DFT results

Ca2MoF8 [C2/m] was studied in r2SCAN+U, where its heat capacity at constant volume (50 K) equals 35 J/(mol K), its heat capacity at constant volume (100 K) equals 101 J/(mol K), its heat capacity at constant volume (200 K) equals 191 J/(mol K), its heat capacity at constant volume (298 K) equals 230 J/(mol K), its heat capacity at constant volume (600 K) equals 262 J/(mol K) and its heat capacity at constant volume (1000 K) equals 270 J/(mol K).

Within DFT (r2SCAN), La3O3S [R-3, rhombohedral] is found to have a phonon entropy at 50 K of 15.4 J/(mol K), a phonon entropy at 100 K of 56.0 J/(mol K), a phonon entropy at 200 K of 133.7 J/(mol K), a phonon entropy at 298 K of 191.8 J/(mol K), a phonon entropy at 600 K of 306.6 J/(mol K) and a phonon entropy at 1000 K of 394.1 J/(mol K).

Within PBEsol+DMFT, lanthanum copper nickel phosphide (LaCuNiP2) [I-4m2, tetragonal] is found to have an electronic specific heat coefficient of 5.980 mJ/(mol K²).

Within a learned potential, harmonic, at constant volume, without any electrons' part, on a structure that the potential relaxed and DFT didn't, BaAu2GeSe4 [C2221, orthorhombic] is found to have a MLIP harmonic CV(298 K) of 190.4 J/(mol K).

Within DFT (r2SCAN), intermetallic Cu2Au2Ga [Cmc21, orthorhombic] is found to have a ΔE_hull of 65 meV per atom, a cohesive energy (E_coh) of 3.54 eV per atom, a D(EF) of 0.28 per eV per atom, a bare electronic specific heat coefficient γ of 3.25 mJ/(mol K²), a D_calc of 13.19 g/cc and an E_form (SOC) of -0.060 eV per atom.

Within DFT (r2SCAN), magnesium hafnium nitride (MgHfN2) [Pnma, orthorhombic] is found to have a heat capacity at constant volume (50 K) of 9.2 J/(mol K), a heat capacity at constant volume (100 K) of 26.0 J/(mol K), a heat capacity at constant volume (200 K) of 56.4 J/(mol K), a heat capacity at constant volume (298 K) of 74.0 J/(mol K), a heat capacity at constant volume (600 K) of 91.6 J/(mol K) and a heat capacity at constant volume (1000 K) of 96.8 J/(mol K).

TaSi [P213] was studied in DFT (r2SCAN), where its lowest zone-centre optic mode frequency (negative when imaginary) equals 118.0 cm^-1, its mean linear expansion coefficient α at 300 K equals 5.884 10⁻⁶/K, its Grüneisen parameter at 300 K equals 1.511, its isobaric heat capacity Cp at T = 300 K equals 45.50 J/(mol K) and its 298.15 K entropy equals 55.68 J/(mol K).

LaAgSnSe3 [P21/m] was studied in r2SCAN+rVV10, where its heat capacity at constant volume (50 K) equals 76.8 J/(mol K), its heat capacity at constant volume (100 K) equals 122.4 J/(mol K), its heat capacity at constant volume (200 K) equals 141.6 J/(mol K), its heat capacity at constant volume (298 K) equals 145.8 J/(mol K), its heat capacity at constant volume (600 K) equals 148.8 J/(mol K) and its heat capacity at constant volume (1000 K) equals 149.4 J/(mol K).

GeTeSe [Immm, orthorhombic] was studied in r2SCAN+rVV10, where its heat capacity at constant volume (50 K) equals 33.3 J/(mol K), its heat capacity at constant volume (100 K) equals 54.3 J/(mol K), its heat capacity at constant volume (200 K) equals 68.1 J/(mol K), its heat capacity at constant volume (298 K) equals 71.4 J/(mol K), its heat capacity at constant volume (600 K) equals 74.1 J/(mol K) and its heat capacity at constant volume (1000 K) equals 74.4 J/(mol K).

Experimentally, UPtGa5 (P4/mmm) has a Sommerfeld coefficient of 56.98 mJ/(mol K²). intermetallic UPtGa5 [P4/mmm, tetragonal] was studied in DFT (r2SCAN), where its ΔE_hull equals 0.0 meV per atom, its cohesive energy (E_coh) equals 4.16 eV per atom, its D(EF) equals 0.41 per eV per atom, its bare electronic specific heat coefficient γ equals 6.72 mJ/(mol K²), its D_calc equals 10.09 g/cc and its E_form (SOC) equals -0.538 eV per atom.

PbPdPt2O6 [Cmmm] was studied in PBEsol+DMFT, where its electronic specific heat coefficient equals 7.67 mJ/(mol K²).

Within r2SCAN+rVV10, 1T-PtSe2 [P-3m1] is found to have a heat capacity at constant volume (50 K) of 19.5 J/(mol K), a heat capacity at constant volume (100 K) of 47.1 J/(mol K), a heat capacity at constant volume (200 K) of 65.7 J/(mol K), a heat capacity at constant volume (298 K) of 70.5 J/(mol K), a heat capacity at constant volume (600 K) of 73.8 J/(mol K) and a heat capacity at constant volume (1000 K) of 74.4 J/(mol K).

scandium vanadium oxide (ScVO3) [R-3, rhombohedral] was studied in r2SCAN+U, where its phonon entropy at 50 K equals 2.0 J/(mol K), its phonon entropy at 100 K equals 13.0 J/(mol K), its phonon entropy at 200 K equals 48.0 J/(mol K), its phonon entropy at 298 K equals 82.0 J/(mol K), its phonon entropy at 600 K equals 157.0 J/(mol K) and its phonon entropy at 1000 K equals 218.0 J/(mol K).

magnesium nickel rhodium phosphide (MgNi3Rh3P4) [P-6m2, hexagonal] was studied in r2SCAN, harmonic, where its r2SCAN vibrational entropy at 298 K equals 298 J/(mol K), its highest q = 0 phonon frequency from the analytic part of the r2SCAN dynamical matrix equals 430 cm^-1, its max. imag. phonon freq. (r2SCAN, listed as negative, 0 if none) equals 0 cm^-1, its lowest zone-center optical phonon frequency from r2SCAN (imaginary modes shown as negative) equals 55 cm^-1, its average phonon frequency (r2SCAN) equals 226 cm^-1 and its zero-point energy (ZPE) calculated with r2SCAN equals 42.0 meV per atom.

intermetallic Ta2W3Mo2 [R-3m, rhombohedral] (-2% isotropic strain within the (0001) plane) was studied in PBEsol+DMFT, where its electronic specific heat coefficient equals 6.153 mJ/(mol K²).

Sr8Ga2Sn [C2/m] was studied in DFT (r2SCAN), where its ΔE_hull equals 41 meV per atom, its cohesive energy (E_coh) equals 2.47 eV per atom, its D(EF) equals 0.39 per eV per atom, its bare electronic specific heat coefficient γ equals 10.0 mJ/(mol K²), its D_calc equals 3.70 g/cc and its E_form (SOC) equals -0.353 eV per atom.